First-principles data

Cs2Cu3S4 (#69) by r2SCAN → largest atomic moment 0.39 μB, magnetisation 0.00 T, size of the spin polarisation at Fermi level 0.0 %, lead of parallel spins over the best other order -1 meV per magnetic atom
BiMn2O6 (#162) by r2SCAN+U → volume 11.1 Å³/atom
YRh3B2 (P6/mmm) by PBE → volume 13.3 Å³/atom
SrRhAs (#198) by r2SCAN+rVV10 → calculated band gap 0.00 eV
alpha-GeSe (Pnma), sheet, 3 layers by rev-vdW-DF2 (remark: doubtful) → cleavage energy 0.47 J/m2
RhGa3 (#221) by PET-OMAD-S (machine-learned potential) → formation energy -0.22 eV/atom [lab value: RhGa3 (P42/mnm): formation enthalpy -179 kJ/mol (by direct synthesis calorimetry)]
HgTe (#62) by HSE06 → calculated band gap 1.33 eV [lab value: HgTe (phase not stated): band gap 0.0 eV (zero-gap material)]
ordered Sc0.5In0.5N (#160) by HSE06 → calculated smallest direct gap 2.365 eV
stannite CuZn2GaSe4 by r2SCAN → density 5.41 g/cm³, energy above competing phases 4 meV/atom, cohesive energy 3.18 eV/atom
rock-salt ScS (Fm-3m), +1.6% uniaxial strain along [001] by PBEsol → density of states within about 0.2 eV of the Fermi level 0.515 states/eV per atom, mean Fermi velocity 7.343 10⁵ m/s, Drude plasma energy (mean over directions) 6.756 eV, Drude plasma energy (in the basal plane) 6.814 eV, Drude plasma energy (along c) 6.638 eV, resistivity times mean free path, ρλ (mean over directions) 8.445 10⁻¹⁶ Ω m²
Ti3Rh (#223) by r2SCAN+rVV10 (remark: the magnetic order is undecided) → largest atomic moment 0.36 μB, magnetisation 0.08 T, size of the spin polarisation at Fermi level 4 %, lead of parallel spins over the best other order -2.5 meV per magnetic atom
CuSbPCl (#156), 2D form, layer count 1 by SevenNet-0+D3(BJ) (machine-learned potential) → cleavage energy 0.59 J/m2